r2SCAN predicts that hexagonal ScCo3B2 [P6/mmm, No. 191] has a mean Bader charge (Sc) of 1.61 e, a mean Bader charge (Co) of -0.25 e and a mean Bader charge (B) of -0.43 e.
r2SCAN predicts that a random mixed crystal of AgGa0.367Al0.633O2 [R-3m, No. 166] has a formation energy of -1.90 eV per atom.
r2SCAN predicts that a neutral vacancy on the iridium sublattice in trigonal PdIrTeO6 [P-31c, No. 163] (under iridium-rich conditions) has a unrelaxed formation energy of 6.30 eV.
r2SCAN+rVV10 gives hexagonal BaAgSb [P-6m2, No. 187] an elastic constant (C11) of 105 GPa, an elastic constant (C12) of 35.3 GPa, an elastic constant (C13) of 22.9 GPa, an elastic constant (C33) of 60.3 GPa and an elastic constant (C44) of 25.1 GPa.
PBEsol gives hexagonal Hf3Zr3RuBi2 [P-62m, No. 189] a density of states within about 0.2 eV of the Fermi level of 0.939 states/eV per atom.
G0W0@r2SCAN (with r2SCAN's spin-orbit coupling added) predicts that hexagonal LaNb3O6 [P6322, No. 182] has a calculated least direct gap by G0W0 with spin-orbit coupling of 2.19 eV and a calculated excess of the least direct gap over the band gap by G0W0 with spin-orbit coupling of 0.00 eV.
r2SCAN+rVV10 predicts that C10H6O4 [Fdd2] has an energy above hull of 351 meV/atom, a cohesive energy of 5.36 eV/atom and a density of 1.63 g/cm³.
r2SCAN gives orthorhombic CeRuIn2 [Cmcm, No. 63] a nearest neighbours (Ce–Ru) of 2.20 Å and a nearest neighbours (Ru–In) of 2.87 Å.
rev-vdW-DF2 predicts that Hf4BN [Cmmm] (remark: doubtful: it includes the strain energy of another functional's geometry) has a formation energy of -0.83 eV per atom.
HSE06 gives orthorhombic CaNi4O6 [Cmcm, No. 63] a calculated gap of one spin of 3.56 eV.
r2SCAN+rVV10 gives Hf3AlN(001) on a Pb2ZrTiO6(100) [perovskite (110)] substrate (remark: this method failed a lab check: work of separation) a work of separation of 3.01 J/m².
MACE-MPA-0 (machine-learned potential) gives TiVW2N4 [Pmm2] a bulk modulus of 401 GPa.
r2SCAN+rVV10 gives a-SiNH (atomic ratio Si:N:H = 67:10:23, 2.330 g/cc) (remark: a learned potential made the glass) a Cahill-Pohl minimum thermal conductivity at 300 K of 1.2 W/(m K), a Cahill-Pohl minimum thermal conductivity at high temperature of 1.5 W/(m K), a longitudinal speed of sound of 7.50 km/s and a transverse speed of sound of 4.18 km/s.
As measured, Ca2InN (orthorhombic) has a density of 3.915 g/cm³ (single crystal, 160 K, X-ray density from lattice parameters). r2SCAN gives orthorhombic Ca2InN [Cmcm, No. 63] a shear modulus of 33.3 GPa, a Young's modulus of 81.2 GPa, a Poisson ratio of 0.22, a density of 3.95 g/cm³, a hydrostatic bulk modulus of 47.0 GPa and a universal anisotropy index of 0.43.
DD-RSH-CAM gives a vacancy on the potassium sublattice in monoclinic KZr(HPO4)(PO4) [P2/c, No. 13] (Wyckoff 2e, x = 0, y = 0.02, z = 0.25) (remark: further charges may be stable) a transition level above valence band (0/-1) of 2.90 eV and a transition level below conduction band (0/-1) of 6.20 eV.
r2SCAN+rVV10 gives single-layer GeS/Pt(111) (remark: the sheet didn't stay whole) a unrelaxed work of separation of 2.466 J/m², a spacing of 2.08 Å, a work function of the contact of 5.854 eV and a change of vacuum level on adding the sheet of -1.281 eV.
In the lab, PbCO3 (Pnma) at ambient pressure shows a band gap of 4.4 eV. revPBE0 predicts that PbCO3 [Pmmn] (at 2 GPa) has a calculated band gap of 5.65 eV.
r2SCAN predicts that tetragonal Hf2OCl5 [I4/mmm, No. 139] has a formation energy of -2.19 eV per atom.
r2SCAN predicts that orthorhombic LaMg4Cu [Pmma, No. 51] has an absorption of a small sphere in water (400 to 700 nm) of 20 μm²/μm³ and an absorption of a small sphere in water (700 to 1350 nm) of 3.9 μm²/μm³.
HSE06 predicts that Li7Zn4GaN6 [C222] has a calculated band gap with spin-orbit coupling of 2.42 eV.
r2SCAN gives BaCrN2 [Cmce] a states at the Fermi level per eV per atom of its element (Ba 5d) of 0.067, a states at the Fermi level per eV per atom of its element (Cr 3d) of 0.48 and a states at the Fermi level per eV per atom of its element (N 2p) of 0.082.
r2SCAN gives tetragonal MgZr3Rh2 [P4mm, No. 99] a magnetic moment of 0.17 μB per atom.
r2SCAN+rVV10 predicts that monoclinic BiIn2SnSe4 [P2/m, No. 10] has a field gradient Vzz (Bi) of -1.59 ×10²¹ V/m², a field gradient's asymmetry (Bi) of 0.77, a quadrupole coupling size (Bi) of 16.2 MHz and a highest NQR line (Bi) of 2.57 MHz.
Experimentally, Mg(OH)2 (P-3m1) has a shear modulus of 35.8 GPa (Brillouin elastic constants), a C11 of 156.7 GPa (brucite, trigonal, single crystal, 300 K, Brillouin scattering), a C12 of 44.4 GPa (brucite (CdI2-type, trigonal), single crystal, 300 K, Brillouin spectroscopy) and a C13 of 12 GPa (brucite, trigonal, single crystal, 300 K, Brillouin scattering). SCAN gives brucite Mg(OH)2 an isotropic shear modulus of 46.5 GPa, an isotropic Young's modulus of 110 GPa, an isotropic Poisson's ratio of 0.183, an elastic constant C11 of 179 GPa, an elastic constant C12 of 48.8 GPa and an elastic constant C13 of 14.7 GPa.